Task: estimate the r2SCAN+rVV10 result for GaAl2SnSe6 in C2/c, no. 15.
Answer: conduction-band effective mass 1.80 m_0

Task: estimate the rev-vdW-DF2 result for Al2S2IBr in Cm, no. 8.
Answer: formation energy per atom -1.23 eV atom⁻¹

Q: What does HSE06 give for a neutral Te interstitial (Te_i) in Hg4ZnSeTe4 in I-4, no. 82 (30-atom cell, μi = μi(pure element)) (remark: doubtful: it includes the strain energy of another functional's geometry)?
A: The defect formation energy is 1.83 eV.

Task: estimate the GW (G₀W₀@r2SCAN) result for a H-on-O substitution (H_O) (site 2 of 2) in YBiV2O8 in I-4m2, no. 119 (doped with 12.5% hydrogen).
Answer: calculated largest spacing between adjacent energy levels near the Fermi level 2.590 eV and calculated HOMO-LUMO gap 2.590 eV
Measurements on undoped Bi0.5Y0.5VO4 (alloy, I41/amd) find a band gap of 2.7 eV (diffuse reflectance onset).

Q: What does r2SCAN+rVV10 give for FrPd2S3 in R-3m, no. 166?
A: The hull distance is 4 meV atom⁻¹, the density ρ is 5.79 g/cm^3 and the spin-orbit-corrected formation energy per atom is -0.734 eV atom⁻¹.

Q: What does r2SCAN+rVV10 with HSE06 band edges give for CdS(110) [F-43m] covered by LaLuO3(100) [Pnma]?
A: The Ev(LaLuO3) - Ev(CdS) is -0.857 eV and the Ec(LaLuO3) - Ec(CdS) is 3.59 eV.

Task: estimate the r2SCAN result for Ba4PbTi3O12 in Imm2, no. 44.
Answer: formation energy per atom -3.03 eV atom⁻¹

Task: estimate the HSE06+D3(BJ) result for TaSe5 in Cmcm, no. 63 (+0.5% equibiaxial strain in (100)).
Answer: mean atomic volume 23.2 A^3/atom

Task: estimate the r2SCAN result for CaHf15O31 in P1, no. 1.
Answer: conduction-band effective mass 5.20 m_0

Task: estimate the r2SCAN result for CaY2BeO5 in Pnma, no. 62.
Answer: mean atomic volume 11.2 A^3/atom

Task: estimate the r2SCAN result for Y6O5F8 in P1.
Answer: hull distance 52 meV atom⁻¹, atomization energy per atom 6.64 eV atom⁻¹ and density ρ 5.11 g/cm^3

Task: estimate the r2SCAN result for La2Ni4Sb3As in P-4m2, no. 115.
Answer: DOS at the Fermi level 0.38 per eV per atom

Q: What does HSE06 give for Li2FeGeO4 in Pmn21, no. 31?
A: The calculated minimum direct band gap is 2.77 eV.

Q: What does r2SCAN+rVV10 give for AuSeO3 in P-1, no. 2 (at a temperature of 300 K)?
A: The median group velocity vg of the heat carriers in the direction of maximum thermal conductivity is 1.4 km s⁻¹ and the median lifetime of phonons carrying heat along the best-conducting direction is 7.7 ps.

Task: estimate the r2SCAN+rVV10 result for K2CaSi4O10 in P-1, no. 2.
Answer: net magnetic moment μ 0.00 μ_B/atom

Q: What does r2SCAN+U give for K2CeGe2O6 in C2/m, no. 12?
A: The hull distance is 25 meV atom⁻¹ and the density ρ is 4.21 g/cm^3.